CsPbAs (R3m, rhombohedral)
functional: HSE
computed E_g (direct): 0.94 eV

Zr5Co4Sb5 (I-4m2)
functional: r²SCAN
net spin moment: 0.00 μB/atom

La(OH)3 (Imm2, orthorhombic)
functional: r2SCAN+D4
net spin moment: 0.00 μB/atom

Rb2Li3Mn3O8 (P222, orthorhombic)
functional: r2SCAN+U
net spin moment: 0.00 μB/atom

CaAuGe (P63/mmc, hexagonal)
functional: r²SCAN
net spin moment: 0.16 μB/atom

WSi2C3 (I-4m2)
functional: LDA
atomic volume: 11.1 Å^3/atom

scheelite-type CaZnF4, temperature: 300
functional: Boltzmann equation in r2SCAN
κ_l,avg (300 K, phonon BTE, r2SCAN): 2.00 W/m-K

Al, +1% biaxial strain in the (110) plane
functional: PBE+D3(BJ)
remark: doubtful: the k-mesh, or the interpolation on it, may be too coarse
E_strained − E_unstrained: 1.424 meV atom⁻¹
mean in-plane stress σ_∥ (positive = tensile): 1.730 GPa

Pb2SSe (P4/mmm), -1.2% biaxial strain in the (110) plane
functional: PBEsol+SOC
E_strained − E_unstrained: 4.029 meV atom⁻¹
mean in-plane stress σ_∥ (positive = tensile): -2.033 GPa

B3 BeS, +1% uniaxial strain along [110]
functional: GGA-PBEsol
isotropic shear modulus μ (Hill approximation): 65.80 GPa
modulus of elasticity (Hill average): 160.5 GPa
E_strained − E_unstrained: 0.643 meV atom⁻¹
stress along the uniaxial loading direction (positive for tension): 1.641 GPa
ν (Hill average): 0.220

In2Nb3Tc3Te6 (P-6, hexagonal)
functional: r2SCAN+rVV10
formation enthalpy: -0.38 eV/atom

RbK2LuV2O8 (P-3m1)
functional: r²SCAN
atomic volume: 16.2 Å^3/atom

LiZnPS4 (I-4, tetragonal)
functional: r²SCAN
static k value: 7.3

Ba2InBr5 (I4/mcm, tetragonal)
functional: HSE
computed band gap E_g: 4.00 eV

germanium–silicon with 42% silicon content, doped with gallium to 10^20.2 atoms/cm³ and tin to 10^20 atoms/cm³ and grown at 900 °C in a hydrogen ambient of 10^0 bar
functional: HSE (25% exact exchange in Si, 33% in Ge) defect energies with mass action
log10 hole carrier concentration (cm-3): 20.20
log₁₀ solid solubility (cm⁻³): 20.38
dopant supersaturation: -0.105 eV

zinc blende GaN (F-43m, cubic)
functional: PET-OMAD-S (machine-learned potential)
ν (Hill average): 0.265
v_L (polycrystal): 7.163 km s⁻¹
speed of sound (shear waves, polycrystal): 4.053 km s⁻¹
Θ_D (elastic): 596.5 K
lab value: GaN (P63mc): Poisson's ratio = 0.183 (298 K), transverse speed of sound = 4.444 km/s (single crystal, average of measured single-crystal elastic constants); GaN (wurtzite, P63mc): longitudinal speed of sound = 8 km/s, Debye temperature = 600 K

ZnSiN2 (R-3m), -1% biaxial strain in the (11-20) plane
functional: GGA-PBEsol
computed band gap E_g: 2.28 eV

VSeTe (P-6m2)
functional: GGA-PBEsol
density of electronic states g(E) within roughly 0.2 eV on either side of the Fermi level: 0.638 states/eV per atom
spin polarization near the Fermi level: -31.17 %
maximum local spin moment: 0.985 Bohr magnetons

CsKNi3As3 (Amm2)
functional: r2SCAN+rVV10, from the Fermi surface
directionally averaged Drude plasma energy: 2.82 eV

tetragonal TlInSe2 (I4/mcm)
functional: HSEsol
atomic volume: 27.3 Å^3/atom
lab value: volume = 27.77 Å³/atom (diffraction)

AlB2N3 (I-4m2, tetragonal), -1% biaxial strain in the (100) plane
functional: PET-OMat-S (machine-learned potential)
E_strained − E_unstrained: 3.648 meV atom⁻¹
mean in-plane stress σ_∥ (positive = tensile): -7.926 GPa

Ti2MoCN2 (I4mm, tetragonal)
functional: GGA-PBEsol
lowest Γ-point phonon frequency excluding acoustic modes (imaginary reported as negative): 148.9 1/cm

Sb4Se3Te3 (Cm, monoclinic), isolated sheet, 3 layers
functional: SevenNet-l3i5+D3(BJ) (machine-learned potential)
cleavage energy E_cl: 0.43 J m⁻²

Y2HfB6 (R-3m, rhombohedral)
functional: GGA-PBEsol
formation enthalpy: -0.75 eV/atom